Within r2SCAN+rVV10, L12 VPt3 is found to have a cell volume per atom of 15 Å³/atom. When VPt3 (Pm-3m) is measured, the volume is 14.59 Å³/atom (diffraction).
Within r2SCAN+rVV10, SrInP (space group Pnma) is found to have a cell volume per atom of 27 Å³/atom.
orthorhombic ordered Mg2Ga0.5Al0.5 (space group No. 38) was studied in r²SCAN, where its cell volume per atom equals 20 Å³/atom.
orthorhombic ordered YSb0.25As0.75 (space group No. 65) was studied in r2SCAN+rVV10, where its cell volume per atom equals 26 Å³/atom.
orthorhombic HfVB2 (space group No. 38) was studied in MS-B86bl, where its cell volume per atom equals 11 Å³/atom.
tetragonal MnCo2Ga4 (space group No. 123) was studied in PBEsol, where its cell volume per atom equals 13 Å³/atom.
Within r²SCAN, orthorhombic Gd2OsB6 (space group No. 55) is found to have a cell volume per atom of 11 Å³/atom.
AlB3N3P (space group R3m) was studied in PBEsol, where its cell volume per atom equals 8 Å³/atom.
AuAgF6 (space group P3) was studied in r²SCAN, where its cell volume per atom equals 17 Å³/atom.
orthorhombic Nb5Ru (space group No. 65) was studied in PBEsol, where its cell volume per atom equals 17 Å³/atom.
rhombohedral PdPtZn2O4 (space group No. 166) (SL with (m, n) = (2, 2)) was studied in MACE-MPA-0 (machine-learned potential), where its cell volume per atom equals 12 Å³/atom.
SrCo2Ga3 (space group P6/mmm) was studied in r²SCAN, where its cell volume per atom equals 17 Å³/atom.
orthorhombic V3CoRh2 (space group No. 65) was studied in r²SCAN, where its cell volume per atom equals 13 Å³/atom.
Ca5YPd6 (space group Cmmm) was studied in r²SCAN, where its cell volume per atom equals 22 Å³/atom.
Co2VO5 (space group C2/m) was studied in r2SCAN+U, where its cell volume per atom equals 13 Å³/atom.
Within LDA+SOC, orthorhombic CsInZnSe2 (space group No. 67) is found to have a cell volume per atom of 31 Å³/atom.